Calculated properties

Formula & Space group & Case & Theory & Remark & Atomic volume [Å³ per atom] & expt. \\
\hline
ordered PbS$_{0.25}$Se$_{0.5}$Te$_{0.25}$ & P4/mmm, tetragonal & (001) biaxial strain, ε = -1% & AM05 & - & 28.9 & - \\
Mo6Al7 & R-3m & - & r2SCAN meta-GGA & - & 14.8 & - \\
NaAuPo & Pnma, orthorhombic & - & r2SCAN+rVV10 & - & 29.6 & - \\
calcium zinc germanide Ca$_{2}$Zn$_{6}$Ge$_{3}$ & P$\bar{6}$2m, hexagonal & - & r2SCAN meta-GGA & - & 18.6 & - \\
Co6SiGe2 & P-62m & - & HSE06 hybrid DFT & doubtful & 12.7 & - \\
Pb$_{3}$ZnSSe$_{3}$ & Amm2, orthorhombic & - & r2SCAN+rVV10+SOC & - & 27.2 & - \\
erbium copper germanide Er$_{3}$Cu$_{4}$Ge$_{4}$ & Immm, orthorhombic & - & r2SCAN meta-GGA & - & 17.0 & volume 17.19 Å³/atom (diffraction) \\
sodium lutetium chloride Na$_{3}$LuCl$_{6}$ & R$\bar{3}$, rhombohedral & - & r2SCAN+rVV10 & - & 25.3 & - \\
terbium mercury oxide Tb$_{2}$HgO$_{4}$ & C2/m, monoclinic & - & r2SCANh & - & 14.9 & - \\
intermetallic Nb$_{8}$Fe & Fmmm, orthorhombic & at 4 GPa & MACE-MPA-0 (machine-learned potential) & - & 17.1 & - \\
nickel iron oxide NiFe$_{3}$O$_{6}$ & P1, triclinic & - & r2SCAN+U & - & 9.9 & - \\
YVS4 & P-1 & - & DFT-LDA & - & 22.2 & - \\
MoGeO$_{2}$ & R$\bar{3}$m, rhombohedral & uniaxial strain ∥ [11$\bar{2}$0]: -1% & SevenNet-0 (machine-learned potential) & - & 13.7 & - \\
C$_{18}$H$_{20}$MnN$_{4}$O$_{6}$S$_{2}$ & P$\bar{1}$, triclinic & - & r2SCAN+rVV10 & - & 9.9 & - \\
bismuth palladium hafnium selenide Bi$_{2}$PdHfSe$_{6}$ & C2/m, monoclinic & - & r2SCAN+rVV10 & - & 27.2 & - \\
titanium tin platinum sulfide TiSnPt$_{2}$S$_{8}$ & P2/m, monoclinic & - & vdW-DF3-opt1 & - & 19.3 & - \\